Crystal & Space group & Case & Theory & Remark & Result & experimental value \\
\hline
Fm-3m ThP(100) on P-4m2 AlInAs2(001) [zincblende (100)] & - & - & r²SCAN+rVV10 & this method failed a lab check: work of separation & interface separation energy 1.36 J/m² & - \\
rhombohedral Sr2SiGeH12 & No. 166 & - & DFT (PBEsol) & doubtful & harmonic mean of the directional hole effective masses 0.626 m₀ & - \\
Sc4Te5S & C2/m & electrons & r²SCAN+SOC & The undoped crystal's own electrons and holes change the coefficient by 10 μV/K or more up to 10²⁰ per cm³ at 300 K, up to 10²¹ at 600 K and up to 10²¹ at 900 K, and the second set's often at heavier doping and lower temperature too. Those values, of which some even have their sign reversed, hang on the overlap, and on giving electrons and holes the same relaxation time. r2SCAN can close a real gap & Seebeck coefficient α for a doping density of 1e+21/cm³ at 900 K -39 μV/K & - \\
rhombohedral SnGeSTe & No. 160 & - & PBEsol0 & - & theoretical energy gap 1.21 eV & - \\
monoclinic KIn3Br4 & No. 13 & - & r²SCAN+rVV10 & - & mean Bader atomic volume of potassium 21.4 Å3; mean Bader atomic volume of indium 30.7 Å3; mean Bader atomic volume of bromine 38.1 Å3 & - \\
ZnHfN2 & I-42d & - & r2SCAN meta-GGA & - & ∂E_g/∂p -8.6 meV/GPa; theoretical band gap volume deformation potential 1.32 eV; theoretical derivative of the smallest direct gap with respect to ln V 1.22 eV; bulk modulus 154 GPa & - \\
alpha-trilithium antimonide & - & at a temperature of 300 K & r2SCAN meta-GGA & - & lattice thermal conductivity along the a axis 2.9 W/mK; κ_L,b 2.9 W/mK; κ_lat (c axis) 2.7 W/mK & Li3Sb (Fm-3m): thermal conductivity = 2 W/(m K) (polycrystal, 98% dense, 300 K, less the electrons' part, laser flash with Dulong-Petit heat capacity) \\
MnNi9Sb2 & P4/mmm & - & r2SCAN meta-GGA & - & J_s 0.49 T; Fermi-level spin polarization 5 % & - \\